When Li2MgSiO4 (P21/c) is calculated with r²SCAN, the theoretical smallest direct band-gap energy E$_{g}$,dir is 5.58 eV.

When Cu$_{2}$ZrP$_{2}$ (P$\bar{3}$m1, No. 164) ((0001) in-plane biaxial strain of +1.6%) is calculated with GGA-PBE, the average DOS within approximately ±0.2 eV of the Fermi level is 0.134 states/eV per atom, the strain-induced change in total energy is 6.005 meV per atom and the average in-plane stress (tensile positive) is 3.917 GPa.

We ran DFT-LDA on berndtite (SnS$_{2}$) (P$\bar{3}$m1, No. 164) (at 3 GPa) (remark: without LO-TO splitting) and found that its highest Γ-point phonon frequency is 335 cm^-1. In the lab, SnS2 (P-3m1) at ambient pressure shows a highest zone-centre phonon of 339 cm⁻¹ (single crystal, room-temperature far-infrared reflectivity).

We ran r²SCAN on Sn$_{2}$PS (P4/mmm, No. 123) and found that its volume is 22.7 Å³/atom.

We ran r²SCAN+U on K3Cr4F12 (Pmm2) and found that its magnetic moment is 0.79 μB per atom.

When CsTl$_{4}$F$_{5}$ (I$\bar{4}$, No. 82) is calculated with HSE, the ΔE$_{f}$ is -1.92 eV/atom.

When LaRuAsO (P4/nmm) is calculated with r²SCAN+rVV10, the volumetric mass density is 7.65 g/cc, the formation energy with respect to competing phases is -132 meV per atom, the cohesive energy of the solid is 6.32 eV/atom and the total DOS at the Fermi energy is 0.22 per eV per atom.

When SiAs$_{2}$ (I$\bar{4}$, No. 82) is calculated with r²SCAN+rVV10, the volume is 22.0 Å³/atom. Measurements on SiAs2 (Pa-3) find a volume of 18.21 Å³/atom (diffraction).

We ran HSE on CsBaBi (Pnma, No. 62) and found that its theoretical smallest direct band-gap energy E$_{g}$,dir is 1.26 eV, its volumetric mass density is 5.21 g/cc and its formation energy with respect to competing phases is -55 meV per atom.

When HfZr$_{3}$N$_{4}$ (P$\bar{6}$m2, No. 187) is calculated with PET-OMAD-S (machine-learned potential), the lowest zone-center optical phonon frequency (negative if imaginary) is 104.0 cm^-1.

When CaHBr (P63/mmc) (on the lattice of CaHI) is calculated with GGA-PBEsol, the theoretical E$_{g}$^dir is 3.579 eV.

We ran r²SCAN+rVV10 on Cs$_{2}$CeAt$_{6}$ (P6$_{3}$mc, No. 186) and found that its volumetric mass density is 6.30 g/cc and its formation energy with respect to competing phases is 4 meV per atom.

When K$_{2}$CoPdF$_{6}$ (P4/mmm, No. 123) is calculated with r²SCAN+U, the ΔE$_{f}$ is -2.40 eV/atom.

When NbRuSi (F$\bar{4}$3m, No. 216) (with the lattice vectors of VRuSi) is calculated with GGA-PBEsol, the average DOS within approximately ±0.2 eV of the Fermi level is 1.028 states/eV per atom, the ⟨v$_{F}$⟩ is 3.686 10⁵ m/s, the free-carrier plasma energy averaged over all directions is 5.408 eV and the (ρλ)_avg over directions is 6.866 10⁻¹⁶ Ω m².

When PbMg(CO$_{3}$)$_{2}$ (R$\bar{3}$, No. 148) is calculated with r²SCAN+rVV10, the volumetric mass density is 5.09 g/cc, the formation energy with respect to competing phases is 1 meV per atom and the cohesive energy of the solid is 5.64 eV/atom.

When Rb2AgCeCl6 (Fm-3m) is calculated with r²SCAN+rVV10, the theoretical band gap is 1.03 eV.

When ReAsO$_{6}$ (R$\bar{3}$, No. 148) is calculated with HSE, the theoretical smallest direct band-gap energy E$_{g}$,dir is 3.22 eV.

When Mn2SbO6 (Cm) is calculated with r²SCAN+U, the maximum local moment m$_{max}$ is 3.39 Bohr magnetons, the μ$_{0M}$ is 0.80 T and the FM stabilisation energy against the most favourable competing order is 1.5 meV per magnetic atom.

When MoAg (Pmma, No. 51) is calculated with PW91, the lowest zone-center optical phonon frequency (negative if imaginary) is -121.7 cm^-1.

We ran PBE+D3(BJ) on α-BeCl2 (Ibam) and found that its static dielectric constant ε$_{0}$ is 3.6.

We ran DFT-LDA on ScGaAlN$_{3}$ (Imm2, No. 44) and found that its theoretical largest gap near E$_{F}$ is 1.540 eV and its theoretical energy gap between occupied and unoccupied states is 1.540 eV.

When CsMnF$_{4}$ (P4/n, No. 85) is calculated with r²SCAN (remark: the magnetic order is undecided), the maximum local moment m$_{max}$ is 3.24 Bohr magnetons, the μ$_{0M}$ is 0.47 T and the FM stabilisation energy against the most favourable competing order is 0.0 meV per magnetic atom. When it is measured, the ordered moment is 4 μB (for Mn, 2.2 K, neutron powder diffraction).

When antifluorite K$_{2}$Se (Fm$\bar{3}$m, No. 225) is calculated with HSE06@PBE, the theoretical band gap is 3.02 eV.

When CsCuSe (R$\bar{3}$c, No. 167) is calculated with r²SCAN+rVV10, the volumetric mass density is 4.35 g/cc and the cohesive energy of the solid is 3.27 eV/atom.

When Mn$_{7}$InO$_{12}$ (Im$\bar{3}$, No. 204) is calculated with r²SCAN, the volume is 10.1 Å³/atom.

When Cs$_{3}$LiPb$_{4}$ (P$\bar{4}$m2, No. 115) is calculated with GGA-PBE, the magnetic moment is 0.00 μB per atom.

We ran HSE on Li$_{2}$GeO$_{3}$ (Cmc2$_{1}$, No. 36) and found that its theoretical smallest direct band-gap energy E$_{g}$,dir is 5.78 eV, its volumetric mass density is 3.50 g/cc and its formation energy with respect to competing phases is -37 meV per atom. Experiment gives it an optical gap of 6.0 eV and a density of 3.5 g/cm³ (single crystal, 293 K, ultrasonic velocity).

We ran r²SCAN on ThSbO (C2/m, No. 12) and found that its volumetric mass density is 9.33 g/cc, its cohesive energy of the solid is 6.19 eV/atom and its total DOS at the Fermi energy is 0.04 per eV per atom.

We ran r²SCAN on NiCr(PO$_{4}$)$_{2}$ (C2/m, No. 12) and found that its maximum local moment m$_{max}$ is 2.03 Bohr magnetons, its μ$_{0M}$ is 0.00 T, its abs(P(E$_{F}$)) is 100 % and its FM stabilisation energy against the most favourable competing order is -9 meV per magnetic atom.

When SbGaP$_{2}$ (R3m, No. 160) is calculated with GGA-PBEsol, the volume is 25.2 Å³/atom.

When MgZnO$_{2}$ (Pmn2$_{1}$, No. 31) (ε_[001] = +3%, uniaxial) is calculated with HSE, the theoretical band gap is 3.35 eV. When Mg0.5Zn0.5O (alloy) is measured, the band gap is 4.5 eV (film).

When Ca(ClO$_{2}$)$_{2}$ (P$\bar{1}$, No. 2) is calculated with HSE, the theoretical smallest direct band-gap energy E$_{g}$,dir is 4.36 eV.